Simulation summary

Q: What does optB88-vdW give for YNi4Ga intermetallic [Cmmm] (remark: doubtful: it includes the strain energy of another functional's geometry)?
A: The ΔEf is -0.52 eV/atom.

Q: What does r2SCAN meta-GGA give for Ti2TaFe3 [P4/mmm]?
A: The largest sphere-integrated spin magnetic moment is 1.33 Bohr magnetons.

Q: What does r2SCAN meta-GGA give for Ta5Mo4Co intermetallic [P4/mmm]?
A: The g(EF) is 0.66 per eV per atom.

Task: estimate the r2SCAN meta-GGA result for KScO2 [R-3m].
Answer: rigidity modulus 69.4 GPa and Young's modulus (Y) 172 GPa

Task: estimate the HSE06+SOC result for conduction-band electrons in hieratite (potassium fluorosilicate).
Answer: maximum PF/τ at 300 K 3.1 ×10¹⁰ W/(m K² s), maximum PF/τ at 600 K 8.8 ×10¹⁰ W/(m K² s) and maximum PF/τ at 900 K 16 ×10¹⁰ W/(m K² s)

Q: What does HSE06 hybrid DFT give for HfPdAgAl intermetallic [F-43m] (at a pressure of 20 GPa)?
A: The density of states within about 0.2 eV of the Fermi energy is 0.260 states/eV per atom and the avg. Fermi velocity vF is 6.615 10⁵ m/s.

Q: What does r2SCAN meta-GGA give for NbW6Mo intermetallic [P4/mmm]?
A: The ρλ along the worst axis is 11.6 ×10⁻¹⁶ Ω m².

Task: estimate the HSE06 hybrid DFT result for electrons in TbOCl [P4/nmm].
Answer: maximum PF/τ at 300 K 15 ×10¹⁰ W/(m K² s), maximum PF/τ at 600 K 45 ×10¹⁰ W/(m K² s) and maximum PF/τ at 900 K 78 ×10¹⁰ W/(m K² s)

Q: What does r2SCAN+rVV10 give for CoNiW2As4 (cobalt nickel tungsten arsenide) [P-3m1]?
A: The V/N is 14.9 Å^3/atom.

Task: estimate the r2SCAN meta-GGA result for Ca2Ag3Zn4Al intermetallic [P-4m2].
Answer: Ca 3d PDOS at EF (states/eV/Ca atom) 0.61, Ag 4d PDOS at EF (states/eV/Ag atom) 0.047, Zn 3d PDOS at EF (states/eV/Zn atom) 0.007 and Al 3p PDOS at EF (states/eV/Al atom) 0.75

Q: What does r2SCAN meta-GGA give for Sr6Sn5N2 (strontium tin nitride) [Pmmn]?
A: The principal EFG component Vzz at the N site is -2.12 ×10²¹ V/m², the nitrogen electric field gradient (EFG) asymmetry parameter is 0.75, the abs(CQ) for N is 1.05 MHz and the highest ν_NQR(N) is 0.979 MHz.

Task: estimate the r2SCAN+rVV10 result for orthorhombic Ca2SnO4(010)/perovskite LaRhO3(110).
Answer: work of separation 1.80 J/m^2, shortest interatomic distance across the interface 2.01 Å and dipole-induced potential shift at the interface 1.06 eV

Q: What does B3PW91 give for BaSiN2 [I-42d]?
A: The computed smallest direct gap is 4.019 eV.
As measured, BaSiN2 (Cmce) has an optical gap of 4.1 eV (roughly, at an unstated temperature).

Task: estimate the r2SCAN meta-GGA result for Hf substituting for Nb (next to 3 S and 3 Se) in Li2Nb2Se3S [P3m1] (1 in 8).
Answer: substitutional energy -0.85 eV

Q: What does r2SCAN+rVV10 give for amorphous Te-Sb-Ge-Se (29 at.% Sb, 26 at.% Ge and 5 at.% Se, balance Te) (remark: a learned potential made the glass)?
A: The ρ is 5.692 g/cm³, the Young's modulus (Y) is 28.506 GPa, the average coordination number is 2.870, the mean bond length ⟨d⟩ is 2.758 Å and the formation energy per atom (E_form) is 0.042 eV/atom.

Task: estimate the r2SCAN+U result for Rb13Fe17O32 (rubidium iron oxide) [C2].
Answer: V/N 17.0 Å^3/atom